Calculated properties

Q: What does DFT-r2SCAN give for the XPS Ca 2p signal of Ca2 Ge3 Pt1 (P6/mmm) (reference: calcium, in space group 225)?
A: The core-level binding energy referenced to the Fermi level is 345.70 eV, the core-level ΔEb is -0.50 eV, the initial-state contribution to the binding energy shift is -1.12 eV and the final-state relaxation component of ΔBE is 0.61 eV.

Q: What does DFT-r2SCAN give for Hf2 Mo1 Si2 (P4/mbm)?
A: The single-crystal elastic constant C11 is 324 GPa, the single-crystal elastic constant C12 is 140 GPa, the single-crystal elastic constant C13 is 112 GPa, the single-crystal elastic constant C33 is 278 GPa, the single-crystal elastic constant C44 is 148 GPa and the single-crystal elastic constant C66 is 122 GPa.

Task: estimate the DFT-r2SCAN result for raspite (PbWO4) (P2_1/c).
Answer: shear modulus μ 29 GPa and E 75 GPa

Task: estimate the DFT-HSE06 result for a randomly substituted solid solution of Gd0.75Y0.25AlO3 (Pnma).
Answer: calculated energy band gap 6.96 eV

Task: estimate the DFT-r2SCAN result for Pb3 U1 (Pm-3m).
Answer: maximum local spin magnetic moment μ_spin within a sphere 2.77 μ_B
Experimentally, it has an ordered moment of 1.7 μB (polycrystal, for U, 4.2 K, powder neutron diffraction).

Q: What does DFT-r2SCAN give for rhombohedral PrAlO3?
A: The wavenumber of the most intense infrared band is 433 cm-1, the integrated intensity of the strongest infrared absorption band is 1822 km/mol, the sum of IR intensities is 4517 km/mol and the highest infrared-active longitudinal optical mode frequency is 741 cm-1.

Task: estimate the r²SCAN+rVV10 result for Ga1 N1.
Answer: formation energy -0.71 eV atom⁻¹
In the lab, it shows a formation enthalpy of -37.7 kcal/mol (N2 equilibrium pressure).

Q: What does DFT-r2SCAN give for Bi1 F7 Ga2 O1 (Imm2)?
A: The electron effective mass along the c axis is 0.84 m₀, the me* along b is 0.90 m₀ and the me* along a is 1.1 m₀.

Task: estimate the r²SCAN+rVV10 result for a-Ta2O5–La2O3–SiO2–TiO2 (42.1 mol% Ta2O5, 16.7 mol% La2O3, 28.6 mol% SiO2, 12.7 mol% TiO2) (remark: a learned potential made the glass).
Answer: average La Born effective charge Z* 4.36 e, average O Born effective charge Z* -2.31 e, average Si Born effective charge Z* 3.72 e, average Ta Born effective charge Z* 5.76 e and average Ti Born effective charge Z* 4.46 e

Q: What does PET-OMat-S (machine-learned potential) give for Al3 Ir1 Ni1 Pt1 (P4mm)?
A: The ω_max(Γ) of the simulation cell is 378.5 cm-1.

Q: What does DFT-r2SCAN give for Ca1 Cu3 O4 (Cmmm)?
A: The average vibrational frequency of the calcium atoms is 195 cm-1, the average vibrational frequency of the copper atoms is 218 cm-1 and the average vibrational frequency of the oxygen atoms is 391 cm-1.

Q: What does DFT-r2SCAN give for monoclinic wolframite-type CuWO4?
A: The energy separation to the next valence band of the same spin is 0.00 eV.

Q: What does DFT-r2SCAN give for Al1 Mn2 Ru1 (F-43m)?
A: The single-crystal elastic constant C11 is 194 GPa, the single-crystal elastic constant C12 is 124 GPa and the single-crystal elastic constant C44 is 135 GPa.

Q: What does r²SCAN+rVV10 give for In1 Sb1 Se5 Sr2 (Cmc2_1)?
A: The distance to the convex hull is 7 meV atom⁻¹, the cohesive energy of the solid is 3.88 eV atom⁻¹, the density is 5.38 g/cc and the heat of formation with spin-orbit effects included is -1.339 eV atom⁻¹.

Q: What does MACE-MPA-0 (machine-learned potential) give for La1 O6 Ti2 Y1 (P4/mmm)?
A: The mean atomic volume is 12.1 Å³/atom.

Q: What does DFT-r2SCAN give for Al3 Ge1 La2 Pt4 (P-4m2)?
A: The PDOS(EF) of lanthanum 5d orbitals per eV per atom of La is 0.75, the PDOS(EF) of lanthanum 4f orbitals per eV per atom of La is 0.080, the PDOS(EF) of platinum 5d orbitals per eV per atom of Pt is 0.27, the PDOS(EF) of aluminum 3p orbitals per eV per atom of Al is 0.52, the PDOS(EF) of germanium 4s orbitals per eV per atom of Ge is 0.020 and the PDOS(EF) of germanium 4p orbitals per eV per atom of Ge is 0.25.

Task: estimate the DFT-r2SCAN result for the Zn_Al–Zr_Al complex in α-Al2O3 (R-3c) (remark: Zn_Al–Zr_Al(-3) has rearranged away from the named sites; some electrons of Zn_Al–Zr_Al(-3) may be the host's own).
Answer: metastable (3-/2-) charge transition level above the VBM 7.00 eV

Task: estimate the r²SCAN-L result for Nb2 Ru1 (P-3m1).
Answer: average DOS within approximately ±0.2 eV of the Fermi level 0.471 states/eV per atom

Q: What does r²SCAN + SOC give for Bi2SeS2 (Immm) (remark: The undoped crystal's own electrons and holes change the coefficient by 10 μV/K or more up to 10¹⁹ per cm³ at 600 K and up to 10²⁰ at 900 K, and the second set's often at heavier doping and lower temperature too. Those values, of which some even have their sign reversed, hang on the gap, and on giving electrons and holes the same relaxation time. r2SCAN usually makes a gap too narrow. HSE06 gives these bands a gap of 0.41 eV)?
A: The undoped Seebeck coefficient at 300 K in the density-of-states scattering model is -133 μV K⁻¹, the undoped Seebeck coefficient at 600 K in the density-of-states scattering model is -144 μV K⁻¹ and the undoped Seebeck coefficient at 900 K in the density-of-states scattering model is -143 μV K⁻¹.

Task: estimate the DFT-r2SCAN result for Ba1 O12 Sc2 Se4 (P-1).
Answer: single-crystal elastic constant C24 13.7 GPa, single-crystal elastic constant C25 -2.9 GPa, single-crystal elastic constant C26 -1.9 GPa, single-crystal elastic constant C34 12.2 GPa, single-crystal elastic constant C35 8.6 GPa and single-crystal elastic constant C36 8.4 GPa

Q: What does r²SCAN with HSE06 band edges give for V_O in Bi1 Ca2 Ga1 O6 (P2_1/c) (4e (0.26, 0.7, 0.05)) (remark: further charges may be stable)?
A: The ZPL for capture of a valence-band hole (initial charge state +1) is 1.85 eV, the relaxation energy E_rel (hole capture, initial charge +1) is 0.92 eV, the average vibrational quantum for hole capture by a center of charge +1 is 44 meV, the lower limit on the Huang–Rhys factor for hole capture by a center of charge +1 is 21.1, the classical barrier height Eb for nonradiative h⁺ capture at q = +1 is 0.24 eV and the emission peak energy for radiative hole capture in charge state +1 is 0.93 eV.

Task: estimate the r²SCAN shifted to the HSE06 gap result for ordered Mg0.25Cd0.75CO3 (R-3).
Answer: direct-transition absorption onset at α = 1 × 10⁴ cm⁻¹ 6.20 eV, calculated absorption threshold measured from the band-gap energy 1.17 eV, direct-transition absorption onset at α = 10 × 10⁴ cm⁻¹ 6.77 eV, absorption coefficient at 589 nm from direct transitions 0.00 per μm and limiting efficiency of a 0.5-micrometre-thick solar cell based on the direct absorption spectrum 0.0 %

Task: estimate the r²SCAN with HSE06 band edges result for S_i in Cd5 O1 S4 (I-4m2).
Answer: (1+/2+) charge transition level above the VBM 0.34 eV, (1+/2+) charge transition level below the CBM 1.40 eV, (0/1+) charge transition level above the VBM 1.01 eV and (0/1+) charge transition level below the CBM 0.73 eV

Task: estimate the PBEsol0+SOC result for Ag1 H6 Ir1 K2 (P-3m1).
Answer: calculated energy band gap 4.44 eV

Q: What does r²SCAN+U give for Mn8O13F3 (P1)?
A: The average Bader volume per Mn atom is 7.1 Å3, the average Bader volume per O atom is 11.3 Å3 and the average Bader volume per F atom is 10.7 Å3.

Task: estimate the r²SCAN+U result for Cr1 Ga1 O3 (C2/c) (calculated at 300 K).
Answer: lattice contribution to the thermal conductivity along a within one grain of size 100 nm 8.3 W/m·K, b-axis lattice thermal conductivity of a single 100 nm grain 11 W/m·K and lattice thermal conductivity along the c axis within a single 100 nm grain 16 W/m·K

Q: What does r²SCAN+rVV10 give for As1 La5 S5 (C2/m)?
A: The mean atomic volume is 28.4 Å³/atom.

Task: estimate the r²SCAN+rVV10 result for Cl8 Fr1 Pd2 (P2/m).
Answer: wavelength at the reflectance minimum 410 nm and reflectivity at the dip 20 %

Task: estimate the DFT (LDA) result for Ca2 Cl2 S1 (P-3m1).
Answer: lowest optical phonon frequency at Γ (imaginary shown as negative) 97.56 cm-1

Q: What does DD-RSH-CAM give for La_Y in La1 O6 Y3 (C2) (on the 4c site with fractional coordinates (0.24, 0.28, 0.74))?
A: The (1-/0) charge transition level above the VBM is 5.86 eV and the (1-/0) charge transition level below the CBM is 0.69 eV.

Q: What does DFT-r2SCAN give for Fe1 In2 Ru1 Sc2 (Amm2) (ε = +3.6% along [100], all other strain components zero) (remark: without LO-TO splitting)?
A: The highest phonon wavenumber at q = 0 (without LO–TO splitting) is 273 cm-1.

Task: estimate the r²SCAN+U result for Ba1 Cr1 O4 Rb1 (Pnma).
Answer: calculated min. direct gap 0.40 eV